When ZnTaNi2 (space group P4/mmm) is calculated with r2SCAN+rVV10, the density of states within about 0.2 eV of the Fermi level is 0.572 states/eV per atom and the mean Fermi velocity is 4.350 10⁵ m/s. We ran DFT (PBEsol) on MgAg5 (space group F-43m) and found that its density of states within about 0.2 eV of the Fermi level is 0.360 states/eV per atom. We ran r2SCAN meta-GGA on VMo4Sn (space group Cmmm) and found that its density of states within about 0.2 eV of the Fermi level is 0.925 states/eV per atom. We ran optPBE-vdW on Y3Cu2In3 (space group P-62m) and found that its density of states within about 0.2 eV of the Fermi level is 0.610 states/eV per atom. We ran r2SCAN meta-GGA on YCl (space group R-3m) (remark: doubtful: a missing or small moment may come from starting with too little spin, or none) and found that its density of states within about 0.2 eV of the Fermi level is 1.847 states/eV per atom and its mean Fermi velocity is 0.853 10⁵ m/s. When Y2NiZn (space group P21/m) (+1.6% uniaxial strain along [001], other dimensions held) is calculated with mBEEF, the density of states within about 0.2 eV of the Fermi level is 0.884 states/eV per atom. We ran TPSS on layered LiNiO2 (P = 8 GPa) and found that its density of states within about 0.2 eV of the Fermi level is 0.570 states/eV per atom, its mean Fermi velocity is 1.757 10⁵ m/s, its spin polarisation near the Fermi level is 100 % and its largest spin moment on one atom is 0.809 μB. We ran SOGGA on ordered ZnS0.4Se0.4Te0.2 (space group C2/m) and found that its density of states within about 0.2 eV of the Fermi level is 0.107 states/eV per atom. When ordered Ba0.5Ca0.5ZnCd (space group P-3m1) is calculated with r2SCAN meta-GGA, the density of states within about 0.2 eV of the Fermi level is 0.792 states/eV per atom. When hexagonal Fe3Sn ([1-100] axis strained by +1%, remaining dimensions unchanged) is calculated with r2SCAN meta-GGA, the density of states within about 0.2 eV of the Fermi level is 0.534 states/eV per atom, the spin polarisation near the Fermi level is -32.40 % and the largest spin moment on one atom is 2.808 μB. When unstrained Fe3Sn (P63/mmc) is measured, the ordered moment is 2.27 μB (single crystal, for Fe, 2 K, SQUID saturation magnetisation per Fe). When SiS2F5 (space group C2/m) is calculated with rVV10, the density of states within about 0.2 eV of the Fermi level is 0.176 states/eV per atom. When ScRh2In (space group Fm-3m) is calculated with DFT (PBEsol), the density of states within about 0.2 eV of the Fermi level is 0.238 states/eV per atom and the mean Fermi velocity is 4.469 10⁵ m/s. When Fe3PtO (space group Pm-3m) (120° magnetic order) is calculated with DFT (PBEsol), the density of states within about 0.2 eV of the Fermi level is 1.448 states/eV per atom, the largest spin moment on one atom is 2.304 μB and the energy relative to the parallel start is 227.3 meV per Fe atom. When ZrPdAuIn (space group F-43m) (ε_biax = +2% in the (111) plane) is calculated with SCAN, the density of states within about 0.2 eV of the Fermi level is 0.429 states/eV per atom and the mean Fermi velocity is 6.224 10⁵ m/s. We ran r2SCAN meta-GGA on Ag2Al3 (space group I4/mmm) (remark: doubtful) and found that its density of states within about 0.2 eV of the Fermi level is 0.305 states/eV per atom. We ran DFT-LDA on LiBi (space group Pm-3m) and found that its density of states within about 0.2 eV of the Fermi level is 0.339 states/eV per atom and its mean Fermi velocity is 14.40 10⁵ m/s. We ran r2SCAN meta-GGA on TaNb2Si2 (space group P4/mbm) (biaxially strained by +1.6% in the (110) plane, cell otherwise fixed) and found that its density of states within about 0.2 eV of the Fermi level is 0.568 states/eV per atom, its energy relative to the unstrained cell is 11.35 meV/atom and its mean in-plane stress, positive in tension is 7.240 GPa. We ran DFT (PBEsol) on Ti3Co (space group Immm) (+1.5% shear strain between [100] and [001]) and found that its density of states within about 0.2 eV of the Fermi level is 1.189 states/eV per atom, its mean Fermi velocity is 2.424 10⁵ m/s, its energy relative to the unstrained cell is 0.668 meV/atom and its shear stress is 0.993 GPa. When FeRh4CuGa2 (space group P4/mmm) is calculated with PBEsol+SOC, the density of states within about 0.2 eV of the Fermi level is 0.493 states/eV per atom, the largest spin moment on one atom is 3.168 μB and the largest orbital moment on one atom, in size is 0.068 μB. We ran DFT (PBEsol) on IrB2 (space group Pmmn) (at 5 GPa) and found that its density of states within about 0.2 eV of the Fermi level is 0.269 states/eV per atom. We ran r2SCAN meta-GGA on Hf4RhZn (space group P4/mmm) (ε_biax = +3% in the (001) plane) and found that its density of states within about 0.2 eV of the Fermi level is 0.578 states/eV per atom, its energy relative to the unstrained cell is 20.68 meV/atom and its mean in-plane stress, positive in tension is 5.663 GPa. We ran r2SCAN meta-GGA on ordered Sn0.25Ge0.75 (space group P3m1) and found that its density of states within about 0.2 eV of the Fermi level is 0.047 states/eV per atom. When Ca2Os2Ge2C (space group C2/m) (applied [010]–[001] shear of +2.4%) is calculated with DFT (PBEsol), the density of states within about 0.2 eV of the Fermi level is 0.346 states/eV per atom, the energy relative to the unstrained cell is 1.794 meV/atom and the shear stress is 1.348 GPa. When YZr3 (space group P63/mmc) is calculated with optPBE-vdW, the density of states within about 0.2 eV of the Fermi level is 0.955 states/eV per atom. When Sr2RuCuO6 (space group I4/m) is calculated with DFT (PBEsol), the density of states within about 0.2 eV of the Fermi level is 0.570 states/eV per atom, the spin polarisation near the Fermi level is 67.09 %, the shear modulus (Hill average) is 51.81 GPa, the Young's modulus (Hill average) is 137.8 GPa, the elastic constant C11 is 246.9 GPa and the elastic constant C12 is 84.00 GPa. We ran DFT-LDA on CaRu2BGe2 (space group P4/mmm) and found that its density of states within about 0.2 eV of the Fermi level is 0.372 states/eV per atom. When Au3In2 (space group Fddd) is calculated with MS2, the density of states within about 0.2 eV of the Fermi level is 0.306 states/eV per atom. We ran AM05 on PtFeCo6 (space group Cmmm) and found that its density of states within about 0.2 eV of the Fermi level is 1.099 states/eV per atom, its spin polarisation near the Fermi level is -67.70 % and its largest spin moment on one atom is 2.650 μB. When Cr2NbWN4 (space group P3m1) is calculated with optB88-vdW, the density of states within about 0.2 eV of the Fermi level is 0.404 states/eV per atom. When LaNiGa3 (space group I4mm) is calculated with HSE06 hybrid DFT, the density of states within about 0.2 eV of the Fermi level is 0.359 states/eV per atom. We ran PBEsol+SOC on L12 Mn3Ge (ε_biax = +2% in the (001) plane) and found that its density of states within about 0.2 eV of the Fermi level is 1.173 states/eV per atom, its largest spin moment on one atom is 2.388 μB and its largest orbital moment on one atom, in size is 0.016 μB. In the lab, unstrained Mn3Ge (Pm-3m) shows an ordered moment of 0.87 μB (powder, for Mn, saturation magnetisation per Mn). We ran DFT (PBEsol) on AgSn2Sb (space group R-3m) (-1.5% biaxial strain in the (0001) plane) and found that its density of states within about 0.2 eV of the Fermi level is 0.432 states/eV per atom, its mean Fermi velocity is 9.530 10⁵ m/s, its energy relative to the unstrained cell is 1.337 meV/atom and its mean in-plane stress, positive in tension is -0.528 GPa.